{"formula": "Eu3InP3 (Pnma, Z = 4, 140 K, diffraction)", "source": "measured", "unit cell volume": "732.5 Å³, or 26.16 Å³ per atom"}
{"formula": "ZrSiO4 (zircon, I41/amd, Z = 4)", "source": "measured", "unit cell volume": "260.1 Å³, or 10.84 Å³ per atom"}
{"formula": "FeSi (P213, Z = 4, single crystal, powder X-ray diffraction)", "source": "measured", "unit cell volume": "90.32 Å³, or 11.29 Å³ per atom"}
{"formula": "CuPd (CsCl type (B2), Pm-3m, Z = 1)", "source": "measured", "unit cell volume": "26.87 Å³, or 13.43 Å³ per atom"}
{"formula": "Ti (β (bcc), Im-3m, 2 atoms per cell, above 900 °C)", "source": "measured", "unit cell volume": "36.15 Å³, or 18.07 Å³ per atom"}
{"formula": "Li2HfTeO6 (R3, hexagonal axes, 30 atoms per cell, X-ray diffraction)", "source": "measured", "unit cell volume": "318.3 Å³, or 10.61 Å³ per atom"}
{"formula": "TbFe4Cu3O12 (Im-3, 40 atoms per cell, 100 K, diffraction)", "source": "measured", "unit cell volume": "399.8 Å³, or 10.00 Å³ per atom"}
{"formula": "HoSF (α (PbFCl type), P4/nmm, Z = 2, X-ray powder diffraction)", "source": "measured", "unit cell volume": "95.99 Å³, or 16.00 Å³ per atom"}
{"formula": "NiSe (sederholmite (β), P63/mmc, 4 atoms per cell, Ni rich)", "source": "measured", "unit cell volume": "61.61 Å³, or 15.40 Å³ per atom"}
{"formula": "Ag2ZnAlF7 (Imma, 44 atoms per cell, powder)", "source": "measured", "unit cell volume": "557 Å³, or 12.66 Å³ per atom"}
{"formula": "TaAl3 (TiAl3 type (D0_22), I4/mmm, 16 atoms per cell, face-centred tetragonal cell)", "source": "measured", "unit cell volume": "252.5 Å³, or 15.78 Å³ per atom"}
{"formula": "ScCl3 (R-3, hexagonal axes, Z = 6, diffraction)", "source": "measured", "unit cell volume": "627.5 Å³, or 26.15 Å³ per atom"}
{"formula": "Na2Ti2Sb2O (I4/mmm, Z = 2, diffraction)", "source": "measured", "unit cell volume": "285.6 Å³, or 20.40 Å³ per atom"}
{"formula": "BaTe (rock-salt, Fm-3m, Z = 4, 298 K)", "source": "measured", "unit cell volume": "341.5 Å³, or 42.69 Å³ per atom"}
{"formula": "CoSb (NiAs type, P63/mmc, Z = 2, 298 K)", "source": "measured", "unit cell volume": "67.15 Å³, or 16.79 Å³ per atom"}
{"formula": "C3H10AsI (Pnma, Z = 4, 292 K, diffraction)", "source": "measured", "unit cell volume": "707.5 Å³, or 11.79 Å³ per atom"}
{"formula": "Y4FeGa12 (Im-3m, Z = 2)", "source": "measured", "unit cell volume": "628.3 Å³, or 18.48 Å³ per atom"}
{"formula": "C4H4O3N2 (P21/c, 52 atoms per cell, 150 K, diffraction)", "source": "measured", "unit cell volume": "527.1 Å³, or 10.14 Å³ per atom"}
{"formula": "GdVO4 (I41/amd, 24 atoms per cell)", "source": "measured", "unit cell volume": "330.2 Å³, or 13.76 Å³ per atom"}
{"formula": "C12H8CoN2O4 (Imm2, 54 atoms per cell, 293 K, diffraction)", "source": "measured", "unit cell volume": "676.2 Å³, or 12.52 Å³ per atom"}
{"formula": "K2BH3C2O7 (Pnma, Z = 4, 302 K, diffraction)", "source": "measured", "unit cell volume": "727.6 Å³, or 12.13 Å³ per atom"}
{"formula": "TcBr3 (Pmmn, 16 atoms per cell, 149 K, diffraction)", "source": "measured", "unit cell volume": "422.2 Å³, or 26.39 Å³ per atom"}
{"formula": "HoAlB14 (Imma, 64 atoms per cell, diffraction)", "source": "measured", "unit cell volume": "494.9 Å³, or 7.73 Å³ per atom"}
{"formula": "H11C5N2F3 (P-1, 42 atoms per cell, 100 K, diffraction)", "source": "measured", "unit cell volume": "373.9 Å³, or 8.90 Å³ per atom"}